Calculated properties

Q: What does Boltzmann equation in r2SCAN+rVV10, with Mg's mass set to 300 give for Dy₂MgO₂Cl₄ in P-3m1 (temperature: 300, mass of: Mg, mass: 300.0)?
A: The r2SCAN Boltzmann-transport lattice thermal conductivity κ_lat at 300 K, averaged over x, y and z, with the mass of one element artificially changed is 7.92 W/mK, the largest principal value of the r2SCAN BTE lattice thermal conductivity tensor at 300 K with the mass of one element artificially altered is 11.57 W/mK, the lowest directional κL at 300 K (r2SCAN, phonon BTE, mass of one element altered) is 0.63 W/mK, the lattice thermal conductivity anisotropy κ_max/κ_min at 300 K with one element's mass changed (BTE, r2SCAN) is 18.34, the r2SCAN BTE isotope-pure κph at T = 300 K, averaged over directions, with one element assigned a different mass is 8.09 W/mK and the mean fractional linewidth ⟨Γ/ω⟩ at T = 300 K from the phonon BTE (r2SCAN, one element assigned a different mass) is 2.0 %.

Q: What does PBE give for NiAg in P4/mmm?
A: The average Fermi velocity is 2.636 10⁵ m/s, the G_Hill is 44.42 GPa, the modulus of elasticity (Hill average) is 119.8 GPa, the elastic stiffness c11 is 198.7 GPa, the elastic stiffness c12 is 85.11 GPa and the elastic stiffness c13 is 116.3 GPa.

Task: estimate the r2SCAN result for the (100) surface of NiRuGe₂ in P2₁.
Answer: adsorption energy of the undissociated CH₄ molecule with the r²SCAN meta-GGA -0.10 eV

Q: What does r2SCAN+rVV10 give for Sr₂ThAs₂Te in P-3m1?
A: The calculated density is 6.01 g/cm^3, the energy relative to competing phases is 25 meV/atom and the atomization energy per atom is 4.87 eV per atom.

Task: estimate the r2SCAN result for MnAlB₄ in P6/mmm.
Answer: calculated density 4.13 g/cm^3, atomization energy per atom 5.45 eV per atom and density of states at the Fermi level 0.192 per eV per atom

Task: estimate the r2SCAN result for BaSbO2Cl in Cmcm.
Answer: clamped-ion permittivity ε∞ computed with the r2SCAN functional 3.77

Task: estimate the r2SCAN+rVV10 result for SbN in Pnma.
Answer: calculated density 5.96 g/cm^3, energy relative to competing phases 333 meV/atom and atomization energy per atom 3.49 eV per atom

Q: What does the learned potential PET-OMat (on structures that it relaxed and DFT didn't) give for LiNiF3 in Pnma (ion: Li, by: vacancy)?
A: The MLIP energy barrier for lithium migration via the vacancy mechanism is 1.00 eV and the Em(V_Li) for 3D percolation (MLIP) is 1.13 eV.

Q: What does LDA give for wurtzite CdTe?
A: The average volume per atom is 33 Å3/atom.
Measurements on CdTe (F-43m) find a volume of 34.01 Å³/atom (diffraction).

Q: What does PET-OMAD-S (machine-learned potential) give for B4 MgS?
A: The bulk modulus B0 is 56 GPa.
When MgS (Fm-3m) is measured, the bulk modulus is 78.9 GPa.

Task: estimate the r2SCAN+D4 result for BiAlO3 in R-3.
Answer: calculated density 6.63 g/cm^3 and energy relative to competing phases 60 meV/atom
Experimentally, BiAlO3 (perovskite, R3c) has a density of 8.201 g/cm³ (from unit-cell volume).

Task: estimate the r2SCAN+rVV10 result for KAuI₂ in C2/m.
Answer: average volume per atom 40 Å3/atom

Q: What does r2SCAN give for TaSeS in P63mc?
A: The hyperbolic bandwidth is 0.51 eV, the C* is 11, the color coordinate L* is 56, the CIELAB red–green component is 2, the b* is -11 and the smallest eigenvalue of the plasma frequency tensor is 1.28 eV.

Task: estimate the r2SCAN result for Sc₃Sn₂ in Pnma (remark: the magnetic order is undecided).
Answer: maximum local moment m_max 0.18 μB, magnetisation μ0M 0.07 T, magnitude of the spin polarisation of the Fermi-level density of states 31 % and magnetic energy difference ΔE = E_other − EFM (lowest-energy other order) 1 meV per magnetic atom

Task: estimate the AM05 result for TiTaNb₂ in P4mm.
Answer: lowest zone-centre optic mode frequency (negative when imaginary) 96.62 cm^-1

Q: What does PBEsol give for SrPt3Be2 in P6/mmm?
A: The phonon-limited electrical resistivity at 300 K in the lowest-resistivity direction is 4.10 μΩ·cm, the resistivity anisotropy ρ_max/ρ_min is 4.08, the phonon contribution to the electrical resistivity at 77 K (Ziman formula) is 1.41 μΩ·cm, the phonon-limited TCR at 300 K is 0.38 % per K, the Drude scattering time τ at 300 K is 17.5 fs and the ħω_p (PBEsol) is 5.81 eV.

Task: estimate the PBEsol result for ε-TiH₂.
Answer: calculated Eg 0.0 eV
Experimentally, TiH2 (phase not stated) has a band gap of 0 eV (a metal, no gap).

Q: What does r2SCAN give for CaBe2Ge2-type SrPt₂As₂?
A: The rigidity modulus is 25 GPa and the elastic modulus is 69 GPa.

Task: estimate the r2SCAN+rVV10 with independent particles and r2SCAN+rVV10's gap, where absorption reaches 1 per μm result for CdInGaTe₄ in I-4.
Answer: optical absorption edge taken at α = 1 μm⁻¹ 1.58 eV

Q: What does PBEsol give for CaCd₂As₂ in P-3m1 (fixed CaCd₂P₂ cell)?
A: The mean nearest-neighbour distance is 2.695 angstrom and the mean distance d_avg of the 7 nearest atoms from the As site is 2.782 angstrom.

Q: What does r2SCAN give for Pr2O2Se in P-3m1 (remark: 4f moments left out)?
A: The net spin moment is 0.0 μ_B/atom.

Task: estimate the PET-OMAD-S (machine-learned potential) result for PtCuSn₂ in P-3m1.
Answer: ΔEf -0.4 eV per atom

Q: What does TASK give for Sc2AlN3 in I4/mmm?
A: The average electron effective mass is 0.28 m_e.

Task: estimate the a learned potential, Reuss's bound at 300 K, on a structure that the potential relaxed and DFT didn't result for Tm₂Ag₄Zn₃ in C2/m.
Answer: Reuss bulk modulus at 300 K from a machine-learning interatomic potential 84.9 GPa